First-principles data

Crystal	Space group	Case	lab value	Functional	Remark	Result
Mn3Cd2O8	C2/m	-	-	hybrid DFT (HSE06)	-	sizes of the largest moments within atomic spheres (Mn) 2.68 μB
Ti3CAs	Cmcm	-	-	DFT (r2SCAN)	-	elastic constant (C44) 106 GPa; elastic constant (C55) 133 GPa; elastic constant (C66) 146 GPa
BaCu2GeS3Se	P1	-	-	DFT (r2SCAN)	without LO-TO splitting	highest zone-center phonon frequency 383 cm⁻¹
Cr3RbO8	C2/m	-	-	r2SCAN+U and HSE06	-	highest polar longitudinal frequency 1039 cm-1
Mg9YSr2	R-3m	-	-	DFT (r2SCAN)	-	shear modulus 18.2 GPa; Young's modulus 46.2 GPa; Poisson ratio 0.27; density 2.39 g/cm³; hydrostatic bulk modulus 33.6 GPa; universal anisotropy index 0.21
BiTeSe4	P2/m	-	-	r2SCAN+rVV10	-	states at Fermi level with spin-orbit coupling 0.50 per eV per atom
Zr5TiN6	P-3m1	-	-	PET-OMAD-S (machine-learned potential)	-	lowest optical phonon at the zone centre (negative if imaginary) 94.88 cm⁻¹
ScGa7N8	Cm	holes	-	HSE06+SOC	-	highest power factor over relaxation time (300 K) 15 ×10¹⁰ W/(m K² s); highest power factor over relaxation time (600 K) 40 ×10¹⁰ W/(m K² s); highest power factor over relaxation time (900 K) 54 ×10¹⁰ W/(m K² s)
AlSc2F9	P-3m1	-	-	DFT (r2SCAN)	-	lowest optical phonon at the zone centre (negative if imaginary) 63.70 cm⁻¹; mean electronic relative permittivity 2.045; long-wavelength refractive index (mean over directions) 1.430; birefringence (extraordinary less ordinary index) 0.001
In2Pd3Mn	Cmmm	-	-	DFT (r2SCAN)	-	volume 16.6 Å³ per atom
AlAcBaS4	P2_1/m	-	-	r2SCAN+rVV10	-	hole mass (along b) 0.26 m_e; hole mass (at 4° from a) 3.4 m_e; hole mass (at 4° from the normal to the ab plane) 12 m_e
C8H18Cl2N2O2Zn	P-1	-	-	r2SCAN+rVV10	-	electrons per atom (filled shells, N 2p) 3.9; band centre from the valence band top (filled shells, N 2p) -5.14 eV; electrons per atom (filled shells, H 1s) 0.7; band centre from the valence band top (filled shells, H 1s) -5.19 eV; electrons per atom (filled shells, Zn 3d) 10; band centre from the valence band top (filled shells, Zn 3d) -4.99 eV
Al7BN8	Cm	-	-	DFT (r2SCAN)	-	elastic constant (C11) 415 GPa; elastic constant (C12) 109 GPa; elastic constant (C13) 113 GPa; elastic constant (C22) 421 GPa; elastic constant (C23) 140 GPa; elastic constant (C33) 429 GPa
Er2Li2B2TeO10	P2_1/c	-	-	DFT (r2SCAN)	4f moments left out	net magnetic moment 0.00 μB per atom
Tb3WO9B	P6_3	-	-	hybrid DFT (HSE06)	-	electronic permittivity 3.93; refractive index 1.98; birefringence 0.023; reflectance below the gap 0.108; electronic polarisability 19.7 Å³ per formula unit
orthorhombic bismuth triselenide	Pnma	-	Bi2Se3 (R-3m): bulk modulus 32.9 GPa (powder, equation-of-state fit)	r2SCAN+rVV10	-	bulk modulus 31 GPa